Calculated properties

Cs₄CdZnGe₂ (space group C2/m, monoclinic), biaxial ε∥ = +1.5%, (001) plane | PBEsol | theoretical VBM–CBM gap: 0.3 eV
SiC (silicon carbide) (space group Pbam, orthorhombic) | r2SCAN | theoretical VBM–CBM gap: 2.8 eV; vs expt.: SiC (4H polytype, P63mc): band gap = 3.26 eV
AlB2-type calcium disilicide | r2SCAN | theoretical VBM–CBM gap: 0.0 eV; vs expt.: CaSi2 (Cc type, tetragonal): band gap = 0 eV (a metal, no gap)
TiPtSi (space group F4̄3m, cubic) | M11 | theoretical VBM–CBM gap: 6.2 eV
BiZnO₂I (space group P2₁/m, monoclinic) | HSE06 | theoretical VBM–CBM gap: 3.5 eV
BaZr₀.₇₆₂Ti₀.₂₃₈O₃ (space group Pm3̄m, cubic), random substitutional alloy | HSE06 | theoretical VBM–CBM gap: 4.3 eV
In₄GaAs₃Sb₂ (space group R3m, rhombohedral), at a pressure of 6 GPa | HSE12s | theoretical VBM–CBM gap: 0.0 eV
Sr2HfH8 (space group C2/m) | OFR2 | theoretical VBM–CBM gap: 0.0 eV
Fe₃Si₄ (space group C2/m, monoclinic) | HSE06 | theoretical VBM–CBM gap: 0.0 eV
Ta(PO₄)₂ (space group Pnma, orthorhombic) | HSE06 | theoretical VBM–CBM gap: 1.1 eV
TiIrAs (space group F4̄3m, cubic), with the lattice vectors of TiCoAs | PBEsol+DMFT | theoretical VBM–CBM gap: 1.0 eV
K₃CrO₈ (space group I4̄2m, tetragonal) | RS-DDH | theoretical VBM–CBM gap: 5.4 eV
LaCeO₂Cl₂ (space group P4mm, tetragonal) | HSE06 | theoretical VBM–CBM gap: 3.5 eV
Pt₂Ge₂TeS (space group P2₁, monoclinic), at a pressure of 10 GPa | AM05 | theoretical VBM–CBM gap: 0.4 eV
CaV₂O₆ (calcium metavanadate) (space group C2/m, monoclinic) | DD-RSH-CAM | theoretical VBM–CBM gap: 6.3 eV
Li₄SnSiS₆ (space group P1, triclinic) | r2SCANh | theoretical VBM–CBM gap: 3.6 eV
Ni₉Pt₂Ge (space group P4/mmm, tetragonal) | HSE06 | theoretical VBM–CBM gap: 0.0 eV
C₁₇H₁₆O₄S (space group Cc, monoclinic) | HSE06 | theoretical VBM–CBM gap: 4.4 eV
HoOH (space group F4̄3m, cubic) | PBEsol | theoretical VBM–CBM gap: 0.6 eV
Co₄Rh₅Zn (space group P4/mmm, tetragonal), -1% [100] uniaxial strain | PBEsol+DMFT | theoretical VBM–CBM gap: 0.0 eV
α-NaVO3 (space group C2/c) | r2SCAN+U | theoretical VBM–CBM gap: 3.6 eV; vs expt.: band gap = 3.1 eV (powder, 295 K, diffuse reflectance)
BaB2HfO6 (space group R-3), -1% uniaxial strain along [11-20] | HSE06 | theoretical VBM–CBM gap: 6.8 eV
GeO₂ (germanium dioxide) (space group Pna2₁, orthorhombic) | HSE06 | theoretical VBM–CBM gap: 5.7 eV; vs expt.: GeO2 (rutile, P42/mnm): optical gap = 5.35 eV (direct-allowed transition)
Y₂ScMg (space group Cmmm, orthorhombic) | r2SCAN | theoretical VBM–CBM gap: 0.0 eV
Mn₅CrO₆ (space group P4₂/mmc, tetragonal) | r2SCAN+U | theoretical VBM–CBM gap: 1.3 eV
C₃H₉AlCl₂OSi (space group P2₁/c, monoclinic) | r2SCAN+rVV10 | theoretical VBM–CBM gap: 6.0 eV
C₂₄H₂₀N₂O₁₀ (space group P1, triclinic) | HSE06 | theoretical VBM–CBM gap: 3.3 eV
CsMn₄AsS₃ (space group Cmcm, orthorhombic) | HSE06 | theoretical VBM–CBM gap: 2.7 eV
Ca6Sb3As (space group P21/c) | r2SCAN+rVV10 | theoretical VBM–CBM gap: 1.3 eV
Rb2Y2UTe6 (space group C2/m) | r2SCAN+rVV10 | theoretical VBM–CBM gap: 0.8 eV
Bi3GaSe6 (space group R3m) | HSE06 | theoretical VBM–CBM gap: 0.6 eV
MnIn(BF₄)₂ (space group P3̄m1, trigonal) | HSE06 | theoretical VBM–CBM gap: 0.7 eV